Within GGA-PBEsol, ordered Ge0.625Si0.375 in R3m, no. 160 (-1.2% uniaxial strain along [11-20]) (remark: without LO-TO splitting) is found to have a top optical phonon of 405 cm⁻¹. Within r²SCAN, Ba3Nb6Si4O26 in P-62m (remark: has imaginary modes; without LO-TO splitting) is found to have a top optical phonon of 1188 cm⁻¹. Within r2SCAN+rVV10, AlSnBrCl4 in C2/m, no. 12 (remark: has imaginary modes; without LO-TO splitting) is found to have a top optical phonon of 507 cm⁻¹. RhPt2Sn in P4/mmm, no. 123 (+1.2% uniaxial strain along [110]) was studied in r²SCAN (remark: without LO-TO splitting), where its top optical phonon equals 199 cm⁻¹. Within GGA-PBEsol, rock-salt NbC in Fm-3m, no. 225 (+1.5% uniaxial strain along [111]) (remark: without LO-TO splitting) is found to have a top optical phonon of 534 cm⁻¹. Experiment gives unstrained NbC (Fm-3m) a zone-centre TO phonon of 17 THz (zone-centre optical mode, TO and LO not distinguished). ordered Mg0.5Zn0.5S0.25Te0.5Se0.25 in Pm, no. 6 (on the lattice of Cd2Zn2STe2Se) was studied in GGA-PBEsol (remark: without LO-TO splitting), where its top optical phonon equals 306 cm⁻¹. Within GGA-PBEsol, RbYSeTe in R3m, no. 160 (remark: without LO-TO splitting) is found to have a top optical phonon of 193 cm⁻¹. Within r²SCAN, A15 Mo3Ge in Pm-3n (remark: without LO-TO splitting) is found to have a top optical phonon of 263 cm⁻¹. BaYF5 in P4/mmm, no. 123 was studied in GGA-PBEsol (remark: without LO-TO splitting), where its top optical phonon equals 430 cm⁻¹. Within GGA-PBEsol, Cd2YPt in Cmcm (remark: without LO-TO splitting) is found to have a top optical phonon of 167 cm⁻¹. Within r²SCAN, Na2YBiTe3Se in Pm, no. 6 (+2% biaxial strain in the (010) plane, other dimensions held) (remark: without LO-TO splitting) is found to have a top optical phonon of 179 cm⁻¹. Within MACE-MPA-0 (machine-learned potential), SrIrRh in Imma, no. 74 (remark: without LO-TO splitting) is found to have a top optical phonon of 188 cm⁻¹. Zr4Ta3TiGe4 in I-42m, no. 121 was studied in r²SCAN (remark: without LO-TO splitting), where its top optical phonon equals 306 cm⁻¹. epsilon1-Cu3Ge (-0.75% biaxial strain in the (001) plane) was studied in GGA-PBEsol (remark: without LO-TO splitting), where its top optical phonon equals 251 cm⁻¹. Au2HgSiS3Se in Cm, no. 8 was studied in r²SCAN (remark: without LO-TO splitting), where its top optical phonon equals 503 cm⁻¹. MgSi2O5 in P-1 was studied in r²SCAN (remark: without LO-TO splitting), where its top optical phonon equals 1194 cm⁻¹. Within r2SCAN+U, FeAlO3 in R-3, no. 148 (remark: without LO-TO splitting) is found to have a top optical phonon of 716 cm⁻¹. Hf4NiGe in I422, no. 97 was studied in PET-OMat-S (machine-learned potential) (remark: without LO-TO splitting), where its top optical phonon equals 231 cm⁻¹. Sr3Al2N4 in C2/c was studied in r²SCAN (remark: without LO-TO splitting), where its top optical phonon equals 720 cm⁻¹. Zn3V2O8 in Cmce, no. 64 was studied in r²SCAN (remark: without LO-TO splitting), where its top optical phonon equals 899 cm⁻¹. Within r²SCAN, Ba2GeF8 in C2/m, no. 12 (remark: has imaginary modes; without LO-TO splitting) is found to have a top optical phonon of 645 cm⁻¹. ZrTi2VN4 in R3m, no. 160 was studied in GGA-PBEsol (remark: without LO-TO splitting), where its top optical phonon equals 593 cm⁻¹. Within GGA-PBEsol, ordered Nb0.75Ta0.25Mo in P4/mmm, no. 123 (remark: without LO-TO splitting) is found to have a top optical phonon of 261 cm⁻¹. Cs2RbFe(CN)6 in P21/c was studied in r²SCAN (remark: without LO-TO splitting), where its top optical phonon equals 2178 cm⁻¹. Within PET-OMat-S (machine-learned potential), B20 NiSi in P2_13, no. 198 (+1.2% uniaxial strain along [111]) (remark: without LO-TO splitting) is found to have a top optical phonon of 368 cm⁻¹. When NiSi (Pnma) is measured, the highest zone-centre phonon is 398 cm⁻¹ (film, Raman scattering at room temperature). Ga2AlAs3 in P3m1 was studied in GGA-PBEsol (remark: without LO-TO splitting), where its top optical phonon equals 363 cm⁻¹. Within SevenNet-l3i5 (machine-learned potential), K2AgOI in P4/mmm, no. 123 (remark: without LO-TO splitting) is found to have a top optical phonon of 382 cm⁻¹. Within r²SCAN, K2AlH5 in P4/mmm, no. 123 (remark: without LO-TO splitting) is found to have a top optical phonon of 1517 cm⁻¹. Within r2SCAN+rVV10, 1T-SiTe2 (+1.2% biaxial strain in the (0001) plane) (remark: without LO-TO splitting) is found to have a top optical phonon of 330 cm⁻¹. Within HSE, Lu4SnC2Bi in P-6m2 (remark: without LO-TO splitting) is found to have a top optical phonon of 516 cm⁻¹. Sb5O6(PO4) in P2_12_12_1, no. 19 was studied in r²SCAN (remark: without LO-TO splitting), where its top optical phonon equals 1055 cm⁻¹. Within GGA-PBEsol, Cd2Mg4S5Se in R3m, no. 160 (remark: without LO-TO splitting) is found to have a top optical phonon of 387 cm⁻¹.